hexagonal ZnMgO₂ (space group P6₃mc, no. 186) by DFT-PBEsol (remark: without LO-TO splitting) => highest zone-center phonon 632 cm-1
trigonal AlZr₃HfScN₂ (space group P3m1, no. 156) by PBE+rVV10L => density of states within about 0.4 eV of the Fermi level 0.666 states/eV per atom
orthorhombic RbSbSiO₅ (space group Pna2₁, no. 33) by DFT-r2SCAN => largest longitudinal piezoelectric stress coefficient 0.54 C/m², largest longitudinal piezoelectric strain coefficient 3.1 pC/N, largest longitudinal piezoelectric voltage coefficient 39.5 mV m/N, largest piezoelectric shear coefficient 3.2 pC/N, hydrostatic piezoelectric coefficient 1.0 pC/N, largest coupling of a longitudinal thickness vibration 1.7 %
triclinic V₇Sc₂O₁₀ (space group P1̄, no. 2) by r2SCAN+U (remark: the magnetic order is undecided) => magnetic moment 0.16 μB/atom
triclinic Na₂Sr₂Ti₄VSi₂O₂₀P (space group P1, no. 1) by r2SCAN, of the electrons alone, at long wavelengths => refractive index 2.036, birefringence 0.247
Cu3Au-type Pt₃Mn by DFT-r2SCAN => density 17.80 g/cm³, cohesive energy 5.58 eV/atom, states at Fermi level 0.721 per eV per atom
hexagonal TiYB₄ (space group P6/mmm, no. 191) by derived from the RPA on formation and cohesion (on PBEsol's orbitals) => heat of formation per weight by the RPA 2.663 kJ/g
trigonal ScIn₂N₃ (space group P3̄m1, no. 164) by DFT-PBEsol => elastic Debye temperature 561.2 K
tetragonal BiSr₂Cs₂As (space group P4mm, no. 99) by r2SCAN+rVV10 => density 4.49 g/cm³, energy above competing phases 19 meV/atom, cohesive energy 2.79 eV/atom
triclinic MoTe₃SeI (space group P1̄, no. 2) by rev-vdW-DF2 => density 5.94 g/cm³
KPt4BAs2 (space group P4/mmm) by DFT-r2SCAN => density 10.84 g/cm³, cohesive energy 4.81 eV/atom, states at Fermi level 0.24 per eV per atom
trigonal Mg₃Sb₂, -1.5% (0001) biaxial strain by DFT-PBEsol => volume 25.3 Å³/atom [measured: unstrained Mg3Sb2 (P-3m1): volume 26.18 Å³/atom (diffraction)]
orthorhombic ZnTbCsSe₃ (space group Cmcm, no. 63) by G0W0 from r2SCAN (remark: 4f levels left out) => least direct gap by G0W0 from r2SCAN 3.79 eV, excess of the least direct gap over the band gap by G0W0 from r2SCAN 0.00 eV
hexagonal CuDy₃GeSe₇ (space group P6₃, no. 173) by DFT-r2SCAN => volume 23.3 Å³/atom [measured: volume 22.87 Å³/atom (153 K, diffraction)]
MgFeSiO4 (space group Imma) by DFT-r2SCAN => largest atomic moment 3.42 μB, magnetisation 0.00 T, lead of parallel spins over the best other order -13 meV per magnetic atom
tetragonal Rh₂Ra₇O₁₁ (space group I4/mmm, no. 139) by DFT-PBEsol => centre of the filled O p states -2.38 eV
CsAlGeS4 (space group I-4) by DFT-HSE06 => computed band gap 4.19 eV
hexagonal ReLiN₂ (space group P6₃/mmc, no. 194), temperature: 300 by Boltzmann equation in PET-MAD, on a structure that the potential relaxed and DFT didn't => share of the lattice thermal conductivity that is tunnelling between modes at 300 K by the Boltzmann equation in a learned potential 0.0 %, share of the heat-carrying phonons' scattering that is by four-phonon collisions at 300 K by the Boltzmann equation in a learned potential 9 %, free path beyond which half of the heat is carried at 300 K by the Boltzmann equation in a learned potential 64.9 nm
BaMg2Si2 (space group I4/mmm) by DFT-PBEsol => volume 23.2 Å³/atom [measured: volume 23.98 Å³/atom (diffraction)]
cubic CdYb (space group Pm3̄m, no. 221) by BEEF-vdW => formation energy -0.34 eV/atom
monoclinic SnZrSe₄ (space group P2/m, no. 10), nanosheet, thickness 1 layer by DFT-r2SCAN => work function 6.09 eV
orthorhombic RuY₃ (space group Pnma, no. 62), (100)-oriented surface, 10.8 Å thick film by r2SCAN+rVV10 (remark: doubtful: it includes the strain energy of another functional's geometry) => surface energy 1.27 J/m2
Ca2Pd2Cd (space group Immm) by DFT-r2SCAN => density 5.96 g/cm³, energy above competing phases -20 meV/atom, states at Fermi level 0.40 per eV per atom
trigonal MnHfAs₂ (space group P3m1, no. 156) by DFT-r2SCAN => formation energy -0.69 eV/atom
rhombohedral TaCrN₂ (space group R3̄m, no. 166) by PET-OMat-S (machine-learned potential) => volume 9.7 Å³/atom
Tl2FeIF4 (space group P21/c) by DFT-r2SCAN => density 6.77 g/cm³, energy above competing phases 23 meV/atom, cohesive energy 3.69 eV/atom
tetragonal ZrHfCO (space group P4/mmm, no. 123) by SevenNet-0 (machine-learned potential) => volume 12.3 Å³/atom
Sr4SO3 (space group Pm-3m) by DFT-PBEsol => volume 19.7 Å³/atom
alpha-PbMgNa₂ by DFT-PBEsol => formation energy -0.16 eV/atom
monoclinic ScTlF₄ (space group C2/c, no. 15) by DFT-HSE06 => computed least direct gap 5.49 eV
tetragonal CoAsO₄ (space group I4₁md, no. 109) by r2SCAN+U => density 6.12 g/cm³
orthorhombic CoNdSi₂ (space group Cmcm, no. 63), (110)-oriented surface by RPBE => adsorption energy of H by RPBE -0.27 eV, adsorption energy of N by RPBE -0.50 eV, adsorption energy of H less that of N by RPBE 0.23 eV